Simulation summary

* Zr₄BiAsP₂ (P6̄m2): r²SCAN ε2^inter(0.5 eV) 60, ε2^inter(0.75 eV) 43, ε2^inter(1 eV) 34, ε2^inter(1.25 eV) 28, ε2^inter(1.5 eV) 23, ε2^inter(2 eV) 20
* TlCdAsBr₆ (P312): r2SCAN+rVV10 E above hull 61 meV/atom, crystal binding energy relative to isolated atoms 2.46 eV per atom, density 4.86 g/cm³, formation enthalpy with spin-orbit coupling -0.704 eV per atom
* KZr2(PO4)3 (R-3c): r²SCAN electron effective mass 8.20 m_0
* Rb₃AcF₇ (Cm): r²SCAN formation enthalpy -3.2 eV per atom
* SrAg₂SiSe₂S₂ (C2): r²SCAN S 3p-band center vs. VBM (occupied states) -4.02 eV
* NiCoP2O7 (C2): r2SCAN+U ratio of bulk modulus to shear modulus 2.49, P-wave velocity VP 7.40 km/s, transverse acoustic velocity 3.79 km/s, average acoustic velocity 4.24 km/s, Debye temperature θD 573 K, minimum lattice contribution to the thermal conductivity 1.7 W/m·K
* La₂Sc₂O₅(011) surface (Imma), half a layer of Sc termination above O: r²SCAN direction-averaged surface stress (tensile positive) 0.7 N/m
* SrBi₂O₆ (P3̄1m): r²SCAN mean coefficient of linear thermal expansion at 1300 K 8.7 ×10⁻⁶ K⁻¹
* europium titanate (Pm3̄m): RPBE (remark: in its own antiferromagnetic order) magnetization M 0.0 μB per atom; vs experimental value: EuTiO3 (perovskite, slightly tetragonal at low temperature, I4/mcm): saturation moment per atom 1.346 μB (powder, SQUID magnetometry)
* Na14Mg2Te9 (P-3), Te vacancy, site 1a at 0 0 0: r2SCAN+rVV10 with HSE06 band edges (remark: further charges may be stable) photoluminescence linewidth at room temperature for recombination of a valence-band hole with the defect in charge state +1 0.45 eV
* SbAs3Se6 (P21/m): r2SCAN+rVV10 density 5.31 g/cm³, decomposition energy ΔEd (compound minus competing phases) 27 meV/atom, crystal binding energy relative to isolated atoms 2.97 eV per atom
* PuZrF₇ (P2₁): r2SCAN+U E above hull 48 meV/atom, density 5.11 g/cm³
* Bi₁₆SnO₁₉(SO₃)₇ (P1): HSE06 calculated band gap Eg 3.7 eV
* Ba₂Sn₃Ge (Pmm2): r²SCAN 5p-projected electron count per Ba site in the occupied bands 6.0, centroid of the occupied Ba 5p PDOS (EF = 0) -13.93 eV, 5s-projected electron count per Sn site in the occupied bands 1.5, centroid of the occupied Sn 5s PDOS (EF = 0) -7.22 eV, 5p-projected electron count per Sn site in the occupied bands 3.1, centroid of the occupied Sn 5p PDOS (EF = 0) -2.40 eV
* K₂Ag₂ThS₄ (C2/m), under uniaxial strain of +1.6% in the [100] direction: HSE06 longest Ag–neighbour distance in the first coordination sphere 2.943 Å, average transverse strain -0.327 %
* LaOsSi₃ (I4mm), biaxially strained by -3% in the (001) plane: HSE06 cell volume per atom 17 Å^3/atom
* CdZnTe2 (I-42d): G0W0 with spin-orbit coupling calculated band gap Eg 1.8 eV
* Au₂AsP₂ (C2/m): r2SCAN + SOC (remark: The undoped crystal's own electrons and holes change the coefficient by 10 μV/K or more up to 10²⁰ per cm³ at 300 K, up to 10²⁰ at 600 K and up to 10²⁰ at 900 K, and the second set's often at heavier doping and lower temperature too. Those values, of which some even have their sign reversed, hang on the overlap, and on giving electrons and holes the same relaxation time. r2SCAN can close a real gap. HSE06 gives these bands no gap) σ3/τ (undoped, 300 K) 2.4 ×10¹⁸ per Ω m s, σ3/τ (undoped, 600 K) 3.3 ×10¹⁸ per Ω m s, σ3/τ (undoped, 900 K) 4.8 ×10¹⁸ per Ω m s
* MnPd3Ga2 (P4/mmm): PBEsol cell volume per atom 14 Å^3/atom
* La₃CBi (Cmmm): r2SCAN+rVV10 saturation magnetic polarisation Js 0.035 T, DOS spin polarization at EF 0.0 %
* V-phase Ti₄Ni₄Si₇: r²SCAN compression modulus 184 GPa
* Li5La5Si4N12 (P-4b2), Li vacancy, site 8i at 0.12 0.29 0.14: r2SCAN with HSE06 band edges (remark: further charges may be stable) PL band width W(300 K) for electron capture by the 0 state 0.50 eV
* ScMg₂Zn₃ (P3̄m1): r²SCAN ε2^inter(3 eV) 18, ε2^inter(5 eV) 5.5
* RuSe2 (Pa-3): r2SCAN + SOC (remark: The undoped crystal's own electrons and holes change the coefficient by 10 μV/K or more up to 10¹⁹ per cm³ at 600 K and up to 10²⁰ at 900 K, and the second set's often at heavier doping and lower temperature too. Those values, of which some even have their sign reversed, hang on the gap, and on giving electrons and holes the same relaxation time. r2SCAN usually makes a gap too narrow. HSE06 gives these bands a gap of 1.24 eV) electrical conductivity per relaxation time σ/τ of the undoped material at room temperature 0.00032 ×10¹⁸ per Ω m s, electrical conductivity per relaxation time σ/τ of the undoped material at 600 K 0.12 ×10¹⁸ per Ω m s, electrical conductivity per relaxation time σ/τ of the undoped material at 900 K 0.99 ×10¹⁸ per Ω m s